DFT results

When RbLiHfS3 (Cmcm) is calculated with r²SCAN with spin–orbit coupling, the SOC-induced valence-band spin splitting is 0.00 meV, the coefficient α of the SOC-induced valence-band spin splitting is 0.00 eV Å, the magnitude of the conduction-band spin splitting is 0.00 meV and the conduction-band spin-splitting constant α is 0.00 eV Å.
We ran derived from Eliashberg theory (on r²SCAN's linear response, with PBEsol's spin-orbit correction) on ThW2SiC (Cmcm) and found that its clean-limit depairing current density is 2 MA/cm².
We ran r2SCAN meta-GGA on the (100) surface of SrMgSi2 (Pnma) (ending in Sr (out of SrMg) over Si and, on the other side, ending in Mg (out of SrMg) over Si) and found that its mean specific surface energy is 0.91 J/m^2 and its directionally averaged mean tensile surface stress f is 1.1 N/m.
We ran DFT (PBEsol) on a (100)-cut slab of TiCo₂Al₂ (~11 Å thick, outermost Al replaced by Ru) and found that its work function is 4.46 eV.
We ran r2SCAN meta-GGA on SrCoAl₆ (P4/mmm) and found that its calculated energy gap is 0.00 eV.
When BaMg₄Ag₂ (R3̄m) is calculated with r2SCAN meta-GGA, the volume per atom is 26.1 A^3/atom.
When La₃GaHf₅Se₃S₁₀ (C2/m) is calculated with r2SCAN meta-GGA, the G is 21 GPa and the modulus of elasticity is 55 GPa.
When the (010) surface of BaHgSnP2 (Cc) is calculated with r2SCAN meta-GGA, the valence band maximum below the vacuum level is 4.39 eV.
We ran HSE06 hybrid DFT on C₄H₁₂F₆N₂Si (C2/c) and found that its calculated smallest valence-to-conduction band separation at the same k-point is 9.26 eV and its calculated electronic band gap Eg with SOC included is 9.25 eV.
When GaAl₂Te₃ (C2/m) is calculated with r²SCAN+rVV10, the n(Te 5p) per atom summed over filled states is 4.3 and the tellurium 5p band centre (filled states only, valence band top at zero) is -2.64 eV.
When CdSc2SnO6 (R3) (+1% uniaxial strain along [0001], other dimensions held) is calculated with DFT (PBEsol), the median optical transition energy is 7.372 eV, the strain energy is 0.662 meV/atom and the σ (uniaxial, tension positive) is 2.186 GPa.
We ran DFT (PBEsol) on Pt₅GaP (P4/mmm) (-1.5% [110] uniaxial strain) and found that its lowest zone-centre optic mode frequency (negative when imaginary) is 61.61 cm^-1.
When amorphous As31Ge13Se56 is calculated with r²SCAN+rVV10 (remark: a learned potential made the glass), the electronic contribution to the dielectric constant is 7.55 and the static dielectric constant κ is 10.5.
We ran r²SCAN+rVV10 on La₅Zn₂N₂ (Ima2) and found that its density of states at the Fermi level is 0.66 per eV per atom.
When KPO₂NH(101̄1) surface (R3̄) (top layer O (out of O₂N), then H, PNH, ON (out of O₂N) and O, from the bulk band edges) is calculated with r2SCAN meta-GGA, the CBM depth below vacuum is 1.75 eV.
When HgHfF₆ (R3̄) is calculated with DFT (PBEsol), the εs is 7.6.
When InAl₃N₂P₂ (P3m1) is calculated with r2SCAN meta-GGA, the volume per atom is 16.1 A^3/atom.
When La₈Ge₅Sb (I4̄) is calculated with r2SCAN meta-GGA, the occupied Ge 4p band centre relative to EF is -1.61 eV, the n(Sb 5s) per atom summed over filled states is 1.5, the occupied Sb 5s band centre relative to EF is -9.39 eV, the n(Sb 5p) per atom summed over filled states is 3.7 and the occupied Sb 5p band centre relative to EF is -2.65 eV.
We ran r2SCAN meta-GGA on Rh₂In₂Sn (P2₁/m) and found that its bulk elastic modulus is 133 GPa.
When CoPd₂Te₆ (C2/m) is calculated with r²SCAN+rVV10, the Pd quadrupolar coupling constant CQ (absolute value) is 36.5 MHz and the highest NQR transition frequency for Pd is 10.8 MHz.
We ran r2SCAN meta-GGA on TlCr₃Se₅ (C2/m) and found that its T_MFA is 303 K, its θCW is 187 K, its total magnon bandwidth W_mag is 82 meV, its spin-wave exchange stiffness D is 65 meV Å² and its micromagnetic exchange constant is 0.39 pJ/m. When TlCr3Se5 (phase not stated) is measured, the Curie-Weiss temperature is -156 K (powder, magnetic susceptibility).
When LiBaGe₂ (Pnma) is calculated with HSE06 with spin–orbit coupling, the thermoelectric power of the undoped crystal parallel to the c axis at 300 K is -10 uV/K, the thermoelectric power of the undoped crystal parallel to the c axis at 600 K is -24 uV/K and the thermoelectric power of the undoped crystal parallel to the c axis at 900 K is -29 uV/K.
When C₁₀H₁₂Br₂O₂ (P1̄) is calculated with r²SCAN+rVV10 shifted to the HSE06 gap, the photon energy at which the direct absorption coefficient reaches 1 μm⁻¹ is 3.27 eV, the calculated onset energy in excess of the band gap Eg is 0.01 eV, the photon energy at which the direct absorption coefficient reaches 10 μm⁻¹ is 3.38 eV, the absorption coefficient at 589 nm from direct transitions is 0.00 per μm and the η_max of an ideal 0.5 μm thick solar cell (direct transitions only) is 2.4 %.
When InGa4N5 (Imm2) is calculated with DFT (PBEsol) (remark: doubtful), the average high-frequency dielectric constant is 6.686, the Tr(κL)/3 at 300 K is 78.53 W m-1 K-1, the direction-averaged lattice contribution to the thermal conductivity at 300 K with every element isotopically pure is 89.15 W m-1 K-1 and the mean long-wavelength refractive index is 2.586. As measured, InGa4N5 (alloy, P63mc) has a thermal conductivity of 4.7 W/(m K) (film, doped, 125 nm, along c, 295 K, time-domain thermoreflectance).
We ran r2SCAN meta-GGA on SrZn₃O₄(311̄) surface (Cm) (remark: may be polar) and found that its surface energy is 0.99 J/m^2.
We ran r2SCAN meta-GGA on TiS (P6̄m2) and found that its Ti RMS displacement per axis at 0 K is 0.038 Å and its S RMS displacement per axis at 0 K is 0.043 Å.
We ran r2SCAN meta-GGA on ZnGa2Al9 (P4/mmm) and found that its nearest-neighbour spacing d(Al–Al) is 2.80 Å, its nearest-neighbour Zn–Al distance is 2.80 Å and its nearest-neighbour Ga–Al distance is 2.82 Å.
When BaPtAuAl₅ (Imm2) is calculated with r2SCAN meta-GGA, the Im ε_inter at ħω = 3 eV is 15 and the Im ε_inter at ħω = 5 eV is 5.8.
We ran r2SCAN meta-GGA on Ba₃In₂Sn₂ (C2/m) and found that its DOS at EF with SOC is 0.52 per eV per atom.
When La₂Pd₄InGa (P3̄m1) is calculated with r2SCAN meta-GGA, the volume per atom is 21.4 A^3/atom.
When Mg₅Pd₂ (P6₃/mmc) is calculated with r2SCAN meta-GGA, the lightness in the CIE L*a*b* color space is 90, the redness (a*) is -2, the CIELAB b* is 4 and the colour coordinate C* (CIELAB) is 5.
When K₃Ca(CO₃)(PO₄) (P2₁/m) is calculated with r2SCAN meta-GGA, the energy spacing of the two uppermost valence bands is 0.00 eV.